Calculated properties

| crystal | symmetry | case | functional | remark | result | measured |
|---|---|---|---|---|---|---|
| Ba2Si3O8 | P21 | interstitial H | derived from the study of a defect (r2SCAN, against HSE06's band edges), and from the study of self-trapping (r2SCAN, with the carrier's self-interaction removed) | - | reaction energy for replacement of a hole by a proton -1.02 eV | - |
| cobalt metastannate | R3c | - | r2SCAN+U and PBEsol+U | - | electronic dielectric constant 5.24; ε0 − ε∞ 7.68; refr. index 2.29; optical anisotropy Δn 0.080; electronic zero-frequency reflectivity R(0) 0.154; αel 7.89 Å³ per formula unit | - |
| Ag1 Au1 Sn8 | C222 | - | r²SCAN | - | reflectance (589 nm) 76.88 %; real refractive index (589 nm) 2.704; optical constant k at λ = 589 nm 5.750; real refractive index (193 nm) 0.537; optical constant k at λ = 193 nm 2.017 | - |
| Si2N2O | - | C migration by the interstitial mechanism, orthorhombic, charge 0 | HSE06 | At the highest saddle the closed shell isn't the lowest electronic state; this method missed its lab check | migration energy for three-dimensional diffusion 3.64 eV | - |
| Nb5PdPt4 | P4/mmm | - | r²SCAN | - | zz component of the Pd electric-field-gradient tensor in its principal axis system -2.74 ×10²¹ V/m²; electric field gradient asymmetry η at the palladium nucleus 0.00; Pd quadrupolar coupling constant CQ (absolute value) 43.7 MHz; frequency of the uppermost Pd NQR line 13.1 MHz | - |
| K4AcPu3O12 | I4/mmm | - | r2SCAN shifted to the HSE06 gap | - | calculated energy difference ΔE (absorption onset minus band gap) 0.48 eV; lowest photon energy with direct absorption coefficient α_dir ≥ 10 μm⁻¹ 2.72 eV; absorption coefficient at 589 nm from direct transitions 0.00 per μm; η_max of an ideal 0.5 μm thick solar cell (direct transitions only) 8.2 % | - |
| Mn3 N1 Sn1 | Cmcm | - | r²SCAN | - | bulk modulus K 85 GPa | - |
| SrNiIrAs2 | I-4m2 | - | r²SCAN | - | d ln M/d ln V 0.93; bulk modulus under hydrostatic loading 81.0 GPa | - |
| Ho3 O7 W1 | C222₁ | - | r2SCAN+U | - | wavenumber of the softest optical phonon 50 cm⁻¹ | - |
| Sn (100) contact to 1L arsenene | - | - | r2SCAN+rVV10 | - | work of separation without relaxation 0.397 J/m^2; vertical distance between the monolayer and the surface 3.137 Å; contact work function 4.141 eV | - |
| P-4m2 AlInAs2(001) [zincblende (100)] on I-42d CdGeAs2(100), fit 4 | - | - | r2SCAN+rVV10 with HSE06 band edges | not checked against measurements | valence band offset ΔEv (positive if lower in CdGeAs₂) -0.30 eV; conduction band offset ΔEc (positive if lower in CdGeAs₂) 0.64 eV | - |
| As1 Sc4 Te3 | I4/mmm | - | r²SCAN | - | reflectance dip wavelength 670 nm; reflectance at the dip minimum 18 % | - |
| C₈H₂₀Cu₂I₂N₄S₄ | P1̄ | - | rVV10 | - | average volume per atom 12.2 Å3/atom | volume 12.75 Å³/atom (296 K, diffraction) |
| K2 Pa1 Se4 Y1 | P2/m | - | r2SCAN+rVV10 | - | formation enthalpy -1.79 eV atom⁻¹ | - |
| Cr3Si-type triniobium aluminide | - | As in dilute solid solution | r²SCAN | it replaces Al | E_sol at the solubility limit 0.24 eV; volume change -2.2 Å³ per solute atom | - |
| KLiPO3F·H2O | P21/c | - | r2SCAN + SOC | - | spin splitting of the valence band 0.00 meV; valence-band spin-splitting coefficient α 0.00 eV Å; magnitude of the conduction-band spin splitting 0.00 meV; spin-splitting parameter α of the conduction band 0.00 eV Å | - |
| ordered TaAs₀.₅P₀.₅ | Imm2 | Imm2-ordered, unlike-pair fraction 17% | MS-B86bl | doubtful: it includes the strain energy of another functional's geometry | formation enthalpy -0.72 eV atom⁻¹ | - |
| Cu4 O12 P3 | P1̄ | - | HSE06 | - | calculated minimum direct band gap 1.52 eV | - |
| Cd1 Pb3 Te4 | C2/m | - | HSE06 | - | lowest optical phonon frequency at Γ (imaginary shown as negative) 23.18 cm⁻¹ | - |
| Cu1 Ga1 Hg2 S1 Te3 | Cm | biaxial ε∥ = +3.6%, (001) plane | PBEsol | - | lowest optical phonon frequency at Γ (imaginary shown as negative) 34.14 cm⁻¹ | - |
| Au2 Y3 Zn4 | C2/m | - | r²SCAN | - | R(450 nm) 39 %; R(550 nm) 61 %; R(633 nm) 65 %; R(650 nm) 65 % | - |
| Co1 Cu1 Si1 | Pnma | NSP calculation | r²SCAN | - | crystal density 7.62 g cm⁻³; E_coh per atom 4.60 eV atom⁻¹; density of states at the Fermi level 0.449 per eV per atom | - |
| CsMnGa2(PO4)3·2H2O | C2/c | at 300 K | r2SCAN+U | - | κ_lat 1.8 W m-1 K-1; lattice thermal conductivity κl in the absence of isotopic disorder 1.8 W m-1 K-1; lattice thermal conductivity κL for 100 nm grains 1.5 W m-1 K-1; lattice thermal diffusivity 0.81 mm²/s; isochoric heat capacity Cv 2.18 MJ/(m³ K) | - |
| Al2 Be1 S4 | I4̄2m | - | r²SCAN | - | E above hull 0.0 meV per atom; E_coh per atom 4.51 eV atom⁻¹; crystal density 2.36 g cm⁻³ | - |